Computed values

NiNbB (#189) by PBEsol+DMFT => highest long-lived on-site d-electron moment in the paramagnetic (PM) phase 0.060 μB, largest instantaneous d-electron local moment 1.704 μB
amorphous silicon-hydrogen (81 at.% Si and 19 at.% H, 2.291 g/cc) by r2SCAN+rVV10 (remark: a learned potential made the glass; this method failed its lab check; its conductivities tend to be low) => κ$_{AF}$ at 600 K 0.690 W/(m·K)
RbCePo2 (P63/mmc) by r2SCAN+rVV10 => net magnetic moment μ 0.00 μB per atom
CsRuCl6 (R-3m) by r2SCAN+rVV10 => mean atomic volume 28.0 Å³/atom
SnSr$_4$O$_6$ (#167), at 300 K by r²SCAN => κ$_L$ along a in a single 100 nm grain 2.3 W/(m·K), intragrain lattice thermal conductivity along b for a grain size of 100 nm 2.3 W/(m·K), single-grain lattice thermal conductivity κ$_l$ (c axis, 100 nm grain) 3.7 W/(m·K)
CuPbSF (#129) by r2SCAN+SOC => energy separation of the spin-split valence bands 0.00 meV, k-linear spin-splitting coefficient of the valence band 0.00 eV Å, conduction-band spin splitting 0.00 meV, linear spin-splitting coefficient of the conduction band 0.00 eV Å
ZnFeSb$_6$ (#12) by r2SCAN+rVV10 => calculated E$_{gap}$ with SO coupling 0.00 eV
CsCl-type ThTe(110) contact on rhombohedral CuAlO$_2$(01-12) by r2SCAN+rVV10 with HSE06 band edges (remark: this method failed a lab check: a barrier's change between two metals on one substrate) => n-type Schottky barrier 0.853 eV, p-type Schottky barrier 2.64 eV
amorphous Sn$_{0.52}$Si$_{0.26}$Zn$_{0.22}$O$_{1.78}$ by r2SCAN+rVV10 (remark: a learned potential made the glass; this method failed its lab check; its conductivities tend to be low) => κ$_{AF}$ at 600 K 0.764 W/(m·K)
ScSr$_3$P$_3$ (#14) by r2SCAN+rVV10 => EFG tensor eigenvalue V$_{zz}$ for Sc 2.89 ×10²¹ V/m², quadrupole asymmetry parameter for scandium 0.05, magnitude of e²qQ/h at the Sc site 15.4 MHz, position of the highest-frequency peak in the scandium NQR spectrum 3.29 MHz
Co$_8$N (#225) by r²SCAN => mean atomic volume 10.2 Å³/atom
VSe (#194), +2.4% uniaxial strain along [1-100], other dimensions held by TM (remark: not the ground state) => net magnetic moment μ 1.41 μB per atom
YbI2 (P-3m1) by r2SCAN+SOC (remark: The undoped crystal's own electrons and holes change the coefficient by 10 μV/K or more up to 10¹⁹ per cm³ at 300 K, up to 10²¹ at 600 K and up to 10²¹ at 900 K, and the second set's often at heavier doping and lower temperature too. Those values, of which some even have their sign reversed, hang on the gap, and on giving electrons and holes the same relaxation time. r2SCAN usually makes a gap too narrow. HSE06 gives these bands a gap of 2.43 eV; The holes are so heavy that they may hop rather than move in bands, which the calculation assumes) => undoped Seebeck coefficient at 300 K -622 uV/K, undoped Seebeck coefficient at 600 K -328 uV/K, undoped Seebeck coefficient at 900 K -243 uV/K
In$_2$Ag$_6$Mg$_3$ (#12) by r²SCAN => Fermi-level DOS projected onto Ag 4d orbitals (per eV per Ag atom) 0.039, Fermi-level DOS projected onto In 5s orbitals (per eV per In atom) 0.072, Fermi-level DOS projected onto In 5p orbitals (per eV per In atom) 0.65
Ni$_2$SbAs$_3$ (#6) by r²SCAN => abs. cross section per particle volume (small sphere in water, 400–700 nm) 9.4 μm²/μm³, abs. cross section per particle volume (small sphere in water, 700–1350 nm) 3.7 μm²/μm³
Rb3Cr2US6 (C2/m) by r²SCAN => electronic density of states N(E$_F$) with SO coupling 0.14 per eV per atom
LiGeBO$_4$ (#82), $\mathrm{H_{i}}$ by r2SCAN with HSE06 band edges => (−1/+1) transition level above the valence band 4.72 eV, (−1/+1) transition level below the conduction band 2.07 eV
YPo (#225) by r2SCAN+rVV10 => L* (CIELAB colour) 50, a* value 27, color parameter b* -1, chroma C* 27
SrN$_2$O$_6$ (#205), $\mathrm{v_{Sr}}$, in equilibrium with the phases into which the crystal would decompose by r2SCAN with HSE06 band edges => defect formation energy of the +1 charge state for E$_F$ at the valence band edge 5.30 eV, defect formation energy of the 0 charge state for E$_F$ at the valence band edge 6.38 eV, defect formation energy of the -1 charge state for E$_F$ at the valence band edge 7.55 eV, defect formation energy of the -2 charge state for E$_F$ at the valence band edge 11.04 eV
sphalerite-type CdSe, +2% biaxial strain in the (110) plane by r²SCAN => total energy per atom referenced to zero strain 5.163 meV/atom, mean biaxial stress (tension positive) 1.559 GPa
Ga$_9$Sc$_2$Ca (#123) by r²SCAN => Fermi-level DOS projected onto Ca 3d orbitals (per eV per Ca atom) 0.37, Fermi-level DOS projected onto Sc 3d orbitals (per eV per Sc atom) 0.61, Fermi-level DOS projected onto Ga 4s orbitals (per eV per Ga atom) 0.11, Fermi-level DOS projected onto Ga 4p orbitals (per eV per Ga atom) 0.26
Pd$_6$Ni$_2$Te (#71) by r²SCAN => mean atomic volume 14.9 Å³/atom
AcNa$_3$S$_3$ (#148) by r2SCAN+rVV10 => Ac 6d orbital occupancy per atom 1.8, Ac 5f orbital occupancy per atom 0.5, VBM-referenced center of mass of the occupied Ac 5f partial DOS -1.53 eV, S 3p orbital occupancy per atom 5.0, VBM-referenced center of mass of the occupied S 3p partial DOS -0.81 eV
Ni$_2$USi$_2$ (#139) by HISS => net magnetic moment μ 0.00 μB per atom
EuAg2Zn3 (P6/mmm) by r²SCAN => bare Drude plasma energy 5.74 eV, lowest principal unscreened plasma frequency 5.42 eV, energy of the lowest-lying plasmon 9.55 eV, −ε$_1$/ε$_2$ at 633 nm 0.96, α$_s$ (opaque sample) 27 %, VLT (10 nm film) 36 %
GaSc$_4$N$_5$ (#71), (010) slab, 6.7 Å film by SCAN+rVV10 (remark: doubtful: it includes the strain energy of another functional's geometry) => specific surface energy 1.43 J m⁻²
YGeTaO6 (P312), -3% biaxial strain in the (0001) plane, other dimensions held by PBEsol (remark: doubtful) => hole effective mass (harmonic mean over directions) 1.998 m₀
KPuBr6 (R-3) by r2SCAN+rVV10 => net magnetic moment μ 0.00 μB per atom
Ni$_2$HfLa (#123) by r²SCAN => minimum hafnium–nickel bond distance d$_{min}$ 2.66 angstrom, minimum lanthanum–nickel bond distance d$_{min}$ 3.18 angstrom
SrP2 (P21/c) by r²SCAN => phonon free energy F$_{ph}$(50 K) 37 meV/atom, phonon free energy F$_{ph}$(100 K) 33 meV/atom, phonon free energy F$_{ph}$(200 K) 15 meV/atom, phonon free energy F$_{ph}$(298 K) -14 meV/atom, phonon free energy F$_{ph}$(600 K) -142 meV/atom, phonon free energy F$_{ph}$(1000 K) -371 meV/atom
GaN, migration of the Br interstitial, q = -1 by r²SCAN (remark: this method missed its lab check) => E$_{mig}$ for diffusion in three dimensions 1.38 eV
rock-salt GaAs (Fm-3m) by r²SCAN (remark: without LO-TO splitting) => highest optical phonon frequency at Γ 109 cm^-1 [measured: GaAs (F-43m): highest zone-centre phonon 267.5 cm⁻¹ (zone-centre TO phonon)]